DFT results

When the (11-20) surface of IrCo2Pt [R-3m] (d_slab = 4.0 Å) is calculated with PBEsol+DMFT, the electronic heat capacity coefficient γ is 120.80 mJ/(mol K²).
We ran PBEsol+DMFT on Ca2MgCo2 [C2/m] and found that its electronic heat capacity coefficient γ is 42.805 mJ/(mol K²).
We ran PBEsol+DMFT on Ti3Co3IrAl [C2221] and found that its electronic heat capacity coefficient γ is 39.104 mJ/(mol K²).
When Mn6GaSn2Si3 [Cmmm] (at a pressure of 4 GPa) is calculated with PBEsol+DMFT, the electronic heat capacity coefficient γ is 76.82 mJ/(mol K²).
We ran PBEsol+DMFT on Co6AlGa [P4/nmm] (2 + 2 superlattice) and found that its electronic heat capacity coefficient γ is 107.20 mJ/(mol K²).
We ran PBEsol+DMFT on L12 PtNi3 ((110) in-plane biaxial strain of -1%) and found that its electronic heat capacity coefficient γ is 39.664 mJ/(mol K²).
We ran PBEsol+DMFT on RuSn2 [I4/mcm] and found that its electronic heat capacity coefficient γ is 5.289 mJ/(mol K²).
When SiNbO4 [I-4m2] is calculated with PBEsol+DMFT, the electronic heat capacity coefficient γ is 14.466 mJ/(mol K²).
When FeGe2 [I4/mcm] (+3% uniaxial strain along [100], other dimensions held) is calculated with PBEsol+DMFT, the electronic heat capacity coefficient γ is 36.33 mJ/(mol K²).
When TiAlB4 [P6/mmm] (superlattice with a 1 + 1 repeat) is calculated with PBEsol+DMFT, the electronic heat capacity coefficient γ is 4.548 mJ/(mol K²).
We ran PBEsol+DMFT on NiGaSe2 [Pmn2_1] and found that its electronic heat capacity coefficient γ is 19.404 mJ/(mol K²).
When Li3Cu2O4 [C2/m] is calculated with PBEsol+DMFT, the electronic heat capacity coefficient γ is 29.943 mJ/(mol K²).
When YNi2GeSb [I4mm] is calculated with PBEsol+DMFT, the electronic heat capacity coefficient γ is 5.690 mJ/(mol K²).
When WTiTa2O8 [Cm] (lattice parameters set to WTiV2O8 values) is calculated with PBEsol+DMFT, the electronic heat capacity coefficient γ is 3.59 mJ/(mol K²).
We ran PBEsol+DMFT on IrNi5 [P-62m] and found that its electronic heat capacity coefficient γ is 53.670 mJ/(mol K²).
We ran PBEsol+DMFT on SrPd2SnP [I4mm] and found that its electronic heat capacity coefficient γ is 4.015 mJ/(mol K²).
When Cu3NiTeSe3 [R3m] is calculated with PBEsol+DMFT, the electronic heat capacity coefficient γ is 11.136 mJ/(mol K²).
When hcp Ni [P63/mmc] (+3% uniaxial strain along [0001], other dimensions held) is calculated with PBEsol+DMFT, the electronic heat capacity coefficient γ is 28.80 mJ/(mol K²). Experiment gives unstrained Ni (phase not stated) a Sommerfeld coefficient of 7.3 mJ/(mol K²) (1 to 19 K).
When NiTi [P2_1/m] (strained +1.2% in shear between [100] and [010]) is calculated with PBEsol+DMFT, the electronic heat capacity coefficient γ is 2.858 mJ/(mol K²).
When AlB2-type NbB2 [P6/mmm] is calculated with PBEsol+DMFT, the electronic heat capacity coefficient γ is 2.715 mJ/(mol K²). Experiment gives it a Sommerfeld coefficient of 2.22 mJ/(mol K²) (roughly, below 10 K, by relaxation calorimetry, on a polycrystal).
We ran PBEsol+DMFT on TiNb2Ga4 [I4/mmm] and found that its electronic heat capacity coefficient γ is 4.515 mJ/(mol K²).
When Ba4CuAgSc2O8 [I4/mmm] is calculated with PBEsol+DMFT, the electronic heat capacity coefficient γ is 6.16 mJ/(mol K²).
When Mg3NbAu4 [P4/mmm] (+1% biaxial strain in the (001) plane) is calculated with PBEsol+DMFT, the electronic heat capacity coefficient γ is 9.104 mJ/(mol K²).
We ran PBEsol+DMFT on W3Mo5 [Im-3m] and found that its electronic heat capacity coefficient γ is 11.432 mJ/(mol K²).
When Pt6NiBi [P4/mmm] is calculated with PBEsol+DMFT, the electronic heat capacity coefficient γ is 18.032 mJ/(mol K²).
We ran PBEsol+DMFT on the (100) surface of ZrMn2P2 [I4/mmm] (7.6 Å film) and found that its electronic heat capacity coefficient γ is 39.605 mJ/(mol K²).
We ran PBEsol+DMFT on the (100) surface of YCo2Si2 [I4/mmm] (3.8 Å film) and found that its electronic heat capacity coefficient γ is 16.910 mJ/(mol K²).
When Cd3Y4Fe2 [P2/m] is calculated with PBEsol+DMFT, the electronic heat capacity coefficient γ is 55.683 mJ/(mol K²).
When D019 Fe3Ge [P63/mmc] (+2.4% uniaxial strain along [0001]) is calculated with PBEsol+DMFT, the electronic heat capacity coefficient γ is 101.84 mJ/(mol K²).
We ran PBEsol+DMFT on CoAu2Al2 [I4/mmm] and found that its electronic heat capacity coefficient γ is 68.40 mJ/(mol K²).
We ran PBEsol+DMFT on the (001) surface of ZrVSb [I4/mmm] (14.3 Å film) and found that its electronic heat capacity coefficient γ is 7.032 mJ/(mol K²).
We ran PBEsol+DMFT on CoNiPt2 [P-6m2] and found that its electronic heat capacity coefficient γ is 75.92 mJ/(mol K²).